Simulation summary

Within r2SCAN, LaSc$_{2}$P$_{3}$ in P$\bar{3}$m1 is found to have a La 5d projected DOS at the Fermi level (states/eV per La atom) of 0.12, a La 4f projected DOS at the Fermi level (states/eV per La atom) of 0.027, a Sc 3d projected DOS at the Fermi level (states/eV per Sc atom) of 0.087 and a P 3p projected DOS at the Fermi level (states/eV per P atom) of 0.085.
C5H7CdCl2NO2 in P212121 was studied in r2SCAN+rVV10, where its electron effective mass along [010] equals 14 m0, its electron effective mass along [100] equals 18 m0 and its electron m* (∥ c) equals 41 m0.
spinel ZnCr$_{2}$O$_{4}$ (using the r2SCAN+U-optimized structure) was studied in PBEsol (remark: on the structure from r²SCAN+U, of the electrons alone, at long wavelengths), where its refractive index equals 2.52 and its linear birefringence equals 0.000.
Within r2SCAN, La$_{2}$Pt$_{3}$AlGe$_{4}$ in P$\bar{4}$m2 is found to have an absolute value of the nuclear quadrupole coupling constant of aluminum of 7.09 MHz and a highest-frequency Al NQR line of 2.13 MHz.
Within r2SCAN, W-for-Ti substitution at the C49-TiSi$_{2}$(010)//Si(001) interface (2D concentration of 0.84×10¹⁴ atoms per cm²) (remark: an idealized interface; this method failed its lab check) is found to have a change in electron barrier height upon doping of -0.01 eV.
Ca$_{2}$Pd$_{3}$AuIn$_{2}$ in P3m1 was studied in r2SCAN, where its 450 nm reflectance equals 47 %, its 550 nm reflectance equals 56 %, its 633 nm reflectance equals 70 % and its 650 nm reflectance equals 71 %.
Within r2SCAN, Y5CuW8O32 in C2 is found to have a hull distance of 0.0 meV atom⁻¹, an energy of cohesion of 6.66 eV atom⁻¹, a theoretical density of 7.22 g/cm3 and a SOC-corrected formation energy of -2.754 eV atom⁻¹.
Pb at the Bi position (PbBi) in TlBiS$_{2}$ in R$\bar{3}$m was studied in r2SCAN+rVV10 with HSE06 band edges, where its transition level ε(0/−) measured from the VBM equals 0.00 eV and its transition level ε(0/−) measured down from the CBM equals 0.83 eV.
BaLaAgTe$_{2}$S in Cmcm was studied in HSE06 + spin-orbit coupling, where its thermoelectric power of the undoped crystal parallel to the a axis at 900 K equals -69 μV/K, its Seebeck coefficient S$_{b}$ of the undoped material at 900 K equals 81 μV/K and its c-axis Seebeck coefficient α$_{c}$ (undoped, T = 900 K) equals -668 μV/K.
Within PET-OMat-S (machine-learned potential), Li$_{3}$GaTe$_{4}$ in I$\bar{4}$2m (remark: doubtful: the cell is unstable against strain in DFT) is found to have an elastic stiffness c11 of 22.93 GPa, an elastic stiffness c12 of 18.87 GPa, an elastic stiffness c13 of 18.04 GPa, an elastic stiffness c33 of 48.55 GPa and an elastic stiffness c44 of 9.68 GPa.
Within r2SCAN, Li$_{2}$BaPH in Cmcm is found to have a Li-site V$_{zz}$ of 0.108 ×10²¹ V/m², a quadrupole asymmetry parameter for lithium of 0.38, an absolute value of the nuclear quadrupole coupling constant of lithium of 0.104 MHz, a highest-frequency Li NQR line of 0.053 MHz, a Ba-site V$_{zz}$ of 15.6 ×10²¹ V/m² and a quadrupole asymmetry parameter for barium of 0.62.
Experiment gives InTe (I4/mcm) a density of 6.29 g/cm³ (298 K). InTe in I4/mcm was studied in HSE06+D3, where its theoretical density equals 6.76 g/cm3.
Cd$_{3}$HgSTe$_{3}$ in Pm (at 3 GPa) was studied in HSE06, where its calculated energy band gap equals 1.04 eV.
When BPS4 (I222) is measured, the density is 1.98 g/cm³ (α, orthorhombic, experimental, not X-ray). Within r2SCAN+rVV10, BPS4 in I222 is found to have a shear elastic modulus of 9.7 GPa, a tensile modulus of 25.0 GPa, a Poisson's coefficient ν of 0.29, a theoretical density of 2.17 g/cm3, a bulk modulus of 12.8 GPa and a universal anisotropy index A^U of 28.
Holes in HfNi3 in R-3m was studied in HSE06 + spin-orbit coupling, where its Seebeck coefficient at 300 K and a carrier concentration of 1e+18 cm⁻³ equals -9 μV/K, its Seebeck coefficient at 300 K and a carrier concentration of 1e+19 cm⁻³ equals -9 μV/K, its Seebeck coefficient at 300 K and a carrier concentration of 1e+20 cm⁻³ equals -9 μV/K and its Seebeck coefficient at 300 K and a carrier concentration of 1e+21 cm⁻³ equals -2 μV/K.
In experiments on unstrained InGaZnO4 (R-3m), the band gap is 3.5 eV (single crystal). InGaZnO$_{4}$ in R3m ((0001) biaxial strain, ε = +1%) was studied in PBEsol+D3(BJ), where its calculated minimum vertical band gap equals 1.180 eV.
The (110) surface of Ag2MgGeTe4 in I-4 was studied in r2SCAN, where its r2SCAN E$_{ads}$(H$_{2}$, molecular) equals -0.13 eV.
Within r2SCAN+rVV10, La2Ni2I in P-6m2 is found to have an interband ε$_{2}$ averaged over 800–2500 nm of 21.
NaGdGe$_{2}$O$_{6}$ in C2/c was studied in r2SCAN, where its average electron effective mass equals 0.45 m0.
Within r2SCAN+U, Ni2Mn3O8 in Pmn21 is found to have a m*$_{h}$,b of 7.2 m0, a c-axis hole mass m$_{h}$,c of 10 m0 and an effective hole mass parallel to a of 10 m0.
In the lab, CO2 (Pa-3) shows a volume of 14.82 Å³/atom (150 K, diffraction). Within r2SCAN+rVV10, CO$_{2}$ in R$\bar{3}$m is found to have a cell volume per atom of 13.2 Å^3/atom.
Within r2SCAN + spin-orbit coupling, valence-band holes in KMgP in P4/nmm is found to have a (S²σ/τ)_max at T = 300 K of 24 ×10¹⁰ W/(m K² s), a (S²σ/τ)_max at T = 600 K of 52 ×10¹⁰ W/(m K² s) and a (S²σ/τ)_max at T = 900 K of 73 ×10¹⁰ W/(m K² s).
trigonal CeCu2P2 in No. 164 was studied in r2SCAN, where its average volume of cerium atoms by Bader partitioning equals 18.7 Å^3, its average volume of copper atoms by Bader partitioning equals 13.3 Å^3 and its average volume of phosphorus atoms by Bader partitioning equals 20.7 Å^3.
BiTaO$_{4}$ in C2/c was studied in r2SCAN + spin-orbit coupling, where its hole-band spin splitting equals 0.00 meV, its valence-band linear Rashba/Dresselhaus spin-splitting coefficient equals 0.00 eV Å, its spin splitting of the conduction band equals 0.00 meV and its conduction-band spin-splitting coefficient α equals 0.00 eV Å.